Computed values

compound & space group & functional & result & measured \\
\hline
PtSi & R$\bar{3}$m & DFT-r2SCAN & energy above hull 61 meV/atom; cohesive energy 5.80 eV/atom; states at Fermi level 0.28 per eV per atom; unenhanced Sommerfeld coefficient 1.32 mJ/(mol K²); density 11.46 g/cm³; formation energy with spin-orbit coupling -0.615 eV/atom & PtSi (Pnma): density 12.4 g/cm³ (300 K); PtSi (Pnma): formation enthalpy -120 kJ/mol, or -0.62 eV/atom (298.15 K) \\
NbP$_2$ & C2/m & DFT-r2SCAN & energy above hull 0.0 meV/atom; cohesive energy 5.17 eV/atom; states at Fermi level 0.04 per eV per atom; unenhanced Sommerfeld coefficient 0.30 mJ/(mol K²); density 5.33 g/cm³ & density 5.392 g/cm³ (X-ray) \\
PtSO$_4$ & P4$_2$/m & DFT-r2SCAN & vibrational entropy (50 K) 10.8 J/(mol K); vibrational entropy (100 K) 30.6 J/(mol K); vibrational entropy (200 K) 69.0 J/(mol K); vibrational entropy (298 K) 102.0 J/(mol K); vibrational entropy (600 K) 181.2 J/(mol K); vibrational entropy (1000 K) 250.2 J/(mol K) & - \\
PaSc$_2$Os$_3$ & P$\bar{3}$m1 & DFT-r2SCAN & energy above hull 1 meV/atom; cohesive energy 6.96 eV/atom; states at Fermi level 0.29 per eV per atom; unenhanced Sommerfeld coefficient 4.08 mJ/(mol K²); density 13.78 g/cm³; formation energy with spin-orbit coupling -0.504 eV/atom & - \\